Mo (Im-3m): theory against experiment

C44
- measured: 109.2 GPa (bcc, 298 K)
- measured: 109.5 GPa (bcc, single crystal, 300 K)
- measured: 108.9 GPa (bcc, single crystal, listed beside 0 K calculations)
- measured: 110 GPa (bcc)
- calculated, EAM (force field): 113.2 GPa
- calculated, SCAN: 107 GPa
- calculated, r2SCANh: 117 GPa
- calculated, DFT-r2SCAN: 105.5 GPa
- calculated, HSE06+D3: 135 GPa
- calculated, DFT-PBEsol: 107.3 GPa
- calculated, WC: 105.8 GPa
- calculated, DFT-HSE06: 119.9 GPa
- calculated, DFT (LDA): 108.1 GPa
- calculated, r2SCAN+D3(BJ): 111.9 GPa
- calculated, vdW-DF3-opt2: 104 GPa
- calculated, B3LYP: 95.6 GPa
- calculated, rSCAN: 102.4 GPa
- calculated, SG4: 108.3 GPa

Resistivity at 300 K
- measured: 5.2 μΩ cm (293 K)
- measured: 5 μΩ cm
- calculated, DFT-r2SCAN: 5.381 μΩ cm
- calculated, phonons alone in r2SCAN, at 300 K: 5.46 μΩ cm
- calculated, DFT-PBEsol: 5.264 μΩ cm

Plasma energy
- measured: 7.2 eV (295 K, Drude fit)
- measured: 5.78 eV (from infrared Drude fit, optical)
- calculated, revPBE: 8.447 eV
- calculated, DFT-PBE: 8.552 eV
- calculated, rev-vdW-DF2: 8.75 eV
- calculated, r2SCAN+rVV10: 8.676 eV
- calculated, DFT-PBEsol: 8.838 eV
- calculated, DFT (LDA): 9.066 eV
- calculated, optB86b-vdW: 8.748 eV
- calculated, LAK: 8.082 eV
- calculated, DFT-r2SCAN: 8.67 eV
- calculated, WC: 8.745 eV
- calculated, LDA+SOC: 8.424 eV
- calculated, OFR2: 8.7 eV
- calculated, r2SCAN-L: 8.421 eV
- calculated, RPBE: 8.405 eV

Entropy at 300 K
- measured: 28.67 J/(mol K) (standard entropy, 298 K)
- measured: 28.7 J/(mol K) (standard entropy, 298 K)
- calculated, PET-OMAD-S (machine-learned potential): 29.01 J/(K mol Mo)
- calculated, DFT-r2SCAN: 28.55 J/(K mol Mo)
- calculated, DFT (LDA): 28.59 J/(K mol Mo)
- calculated, DFT-PBE: 29.54 J/(K mol Mo)
- calculated, DFT-PBEsol: 28.79 J/(K mol Mo)

Debye temperature
- measured: 459 K
- measured: 377 K (b.c.c., 298 K)
- measured: 450 K (low-temperature value)
- measured: 460 K (bcc)
- calculated, rSCAN: 462.6 K
- calculated, PET-OMAD-S (machine-learned potential): 401.1 K
- calculated, AM05: 470 K
- calculated, DFT-r2SCAN: 467.5 K
- calculated, DFT-HSE06: 497.7 K
- calculated, MACE-MPA-0 (machine-learned potential): 438.2 K
- calculated, DFT-PBEsol: 467.1 K
- calculated, DFT (LDA): 469 K
- calculated, r2SCAN+D3: 475 K
- calculated, LAK: 446.8 K
- calculated, PET-OMat-S (machine-learned potential): 438.4 K
- calculated, optB88-vdW: 447 K
- calculated, DFT-PBE: 455.6 K
- calculated, rev-vdW-DF2: 455.4 K

Shear modulus
- measured: 121 GPa (bcc)
- measured: 125.6 GPa (bcc, polycrystal, 293 K)
- measured: 126 GPa (polycrystal, 293 K)
- calculated, DFT-PBEsol: 126.4 GPa
- calculated, DFT-r2SCAN: 126.8 GPa
- calculated, DFT-HSE06: 143.9 GPa
- calculated, RPBE: 117.8 GPa
- calculated, PBE+D3: 130 GPa
- calculated, LAK: 114.7 GPa
- calculated, DFT (LDA): 129 GPa
- calculated, r2SCAN+D3(BJ): 133.3 GPa
- calculated, rSCAN: 123.1 GPa
- calculated, r2SCAN+D3: 132 GPa
- calculated, SevenNet-0 (machine-learned potential): 15.98 GPa
- calculated, revPBE: 118.6 GPa
- calculated, DFT-PBE: 119 GPa
- calculated, SevenNet-l3i5 (machine-learned potential): 32.81 GPa

Lattice thermal conductivity at 300 K
- measured: 1.39 W/(cm K), or 139 W/(m K) (thermal conductivity, 273.2 K, provisional value)
- measured: 142 W/(m K) (thermal conductivity, >99% pure)
- calculated, DFT-r2SCAN: 91 W/(m K)

Grüneisen parameter at 300 K
- measured: 1.55 (298 K, ultrasonic bulk modulus with handbook expansion and heat capacity)
- measured: 1.58
- measured: 1.57 (293 K, from expansion)
- calculated, DFT-PBEsol: 1.644
- calculated, PET-OMAD-S (machine-learned potential): 1.686
- calculated, DFT (LDA): 1.613
- calculated, DFT-PBE: 1.702
- calculated, DFT-r2SCAN: 1.628

C12
- measured: 179 GPa (single crystal)
- calculated, r2SCAN0: 169 GPa
- calculated, DFT-PBE: 159.3 GPa
- calculated, MS2: 168.2 GPa
- calculated, PET-OMat-S (machine-learned potential): 152.1 GPa
- calculated, vdW-DF2: 139 GPa
- calculated, PBEsol+SOC: 170.8 GPa
- calculated, DFT-r2SCAN: 164.1 GPa
- calculated, SevenNet-l3i5 (machine-learned potential): 219.3 GPa
- calculated, SG4: 175.9 GPa
- calculated, PET-OMAD-S (machine-learned potential): 175.3 GPa
- calculated, DFT-PBEsol: 173.3 GPa
- calculated, DFT-HSE06: 165.3 GPa
- calculated, optB88-vdW: 164 GPa
- calculated, rev-vdW-DF2: 163.3 GPa

Melting point
- measured: 2896 K (bcc)
- measured: 2610 °C, or 2883 K (>99% pure)
- measured: 2895 K (metal fibre)
- measured: 2620 °C, or 2893 K (approximate)
- calculated, DFT-PBEsol: 2788 K
- calculated, DFT-r2SCAN: 2844 K